Computed values

| Compound | Space group | expt. | Functional | Remark | Result |
|---|---|---|---|---|---|
| ScOCl (scandium oxychloride) | R-3m, #166 | - | hybrid DFT (HSE06) | - | calculated minimum direct band gap 5.99 eV |
| SnSi3 | P21/m, #11 | - | DFT (r2SCAN) | - | mean atomic volume 23.2 Å³ per atom |
| VMoS4 | P-6m2, #187 | - | r2SCAN+rVV10 | - | enthalpy of formation -1.02 eV/atom |
| Li2Mg | P6/mmm, #191 | - | DFT-PBE | - | magnetic moment per atom 0.00 Bohr magnetons per atom |
| NbTa2C3 | I4/mmm | - | PET-OMat-S (machine-learned potential) | - | c44 138.4 GPa; Hill-averaged Poisson ratio 0.258; longitudinal wave speed c_L in a polycrystal 6.688 km/s; S-wave velocity of the polycrystalline material 3.819 km/s; Debye temperature derived from elastic moduli 563.1 K |
| VTaNbC3 | I4mm, #107 | - | DFT-PBEsol | - | lowest Γ-point phonon frequency excluding acoustic modes (imaginary reported as negative) 156.7 cm⁻¹ |
| fluorite-type platinum dialuminide | Fm-3m, #225 | volume = 17.20 Å³/atom (diffraction) | PET-OMat-S (machine-learned potential) | - | mean atomic volume 17.6 Å³ per atom |
| NaNi2Si2 | I4/mmm | - | DFT (r2SCAN) | - | magnetic moment per atom 0.00 Bohr magnetons per atom |
| Ta3Al5 | P4/mmm | - | DFT-PBE | - | mean atomic volume 16.5 Å³ per atom |
| Hf2Ge | I4/mcm, #140 | - | DFT-PBE | - | DOS within ~0.2 eV of E_F 0.396 states/eV per atom |
| Na3AgS2 | Ibam, #72 | - | DFT (r2SCAN) | - | magnetic moment per atom 0.00 Bohr magnetons per atom |
| Ca4CoO5 | R-3m, #166 | - | r2SCAN+U+rVV10 | the magnetic order is undecided | highest magnetic moment on any atom 2.65 Bohr magnetons; saturation magnetization 0.28 T; energy advantage of parallel spin alignment over the best alternative arrangement 0.0 meV per magnetic atom |